WS2 on ZrNI
functional: r2SCAN+rVV10
interlayer binding energy: 16.48 meV/Å²
interface spacing: 3.621 angstrom
interface dipole: 0.071 eV

monetite (dibasic calcium phosphate) in No. 1
functional: r2SCAN
stiffness coefficient c45: -1.7 GPa
stiffness coefficient c46: 2.9 GPa
stiffness coefficient c56: -1.1 GPa

monoclinic LaBiO3 in No. 12
functional: HSE06
computed direct band gap: 3.855 eV
mh* (harmonic average over directions): 2.134 mₑ

tetragonal MgBeS2 in No. 122
functional: r2SCAN shifted to the HSE06 gap
static index of refraction (electronic only): 2.10
high-frequency dielectric constant ε∞: 4.41
n at 589 nm: 2.16
optical birefringence (λ → ∞): 0.005
optical birefringence at 589 nm: 0.005
Abbe no.: 28

Cu2ZnSnS4 in Pmn21
functional: r2SCAN
distance to the convex hull: 10 meV per atom
cohesive energy (E_coh): 3.61 eV/atom
volumetric mass density: 4.60 g/cc
formation energy with SOC: -0.564 eV/atom
measured: Cu2ZnSnS4 (I-4): formation enthalpy = -468 kJ/mol (at 298 K, by reaction calorimetry from simple sulphides); Cu2ZnSnS4 (kesterite, I-4): density = 4.56 g/cm³

Cmcm YGe(010) on P42/mnm TiO2(100)
functional: r2SCAN+rVV10 with HSE06 band edges
remark: this method failed a lab check: a barrier's change between two metals on one substrate
n-type Schottky barrier height: 0.469 eV
p-type Schottky barrier height: 2.91 eV

monoclinic InC2 in No. 11
functional: r2SCAN+rVV10
volumetric mass density: 5.25 g/cc
energy above the convex hull of competing phases: 16 meV per atom
cohesive energy (E_coh): 6.01 eV/atom
DOS at EF: 0.17 per eV per atom

tetragonal FeCoAl in No. 107
functional: SevenNet-0 (machine-learned potential)
remark: doubtful: it relaxed to a cell whose proportions differ from the given one's by over 8%
average volume per atom: 11.8 A^3/atom

trigonal Y7Co6Sn23 in No. 164
functional: r2SCAN
shear modulus: 53.2 GPa
Young's modulus of elasticity: 132 GPa
Poisson ratio (ν): 0.24
volumetric mass density: 7.69 g/cc
K: 82.7 GPa
universal elastic anisotropy index: 0.02

monoclinic Ra2NiBr6 in No. 14
functional: r2SCAN+U+rVV10
mean Bader effective charge QB of Ra: 1.62 e
mean Bader effective charge QB of Ni: 1.00 e
mean Bader effective charge QB of Br: -0.71 e

monoclinic YPd4Au5 in No. 12
functional: r2SCAN
interband contribution to ε2 at 0.5 eV: 75
interband contribution to ε2 at 0.75 eV: 46
interband contribution to ε2 at 1 eV: 34
interband contribution to ε2 at 1.25 eV: 27
interband contribution to ε2 at 1.5 eV: 23
interband contribution to ε2 at 2 eV: 18

Li2MnF6 in P-3m1
functional: r2SCAN+U
principal EFG component Vzz at the Li site: -0.071 ×10²¹ V/m²
Li-site field-gradient asymmetry parameter: 0.45
magnitude of the Li quadrupole coupling constant: 0.068 MHz
frequency of the uppermost Li NQR line: 0.035 MHz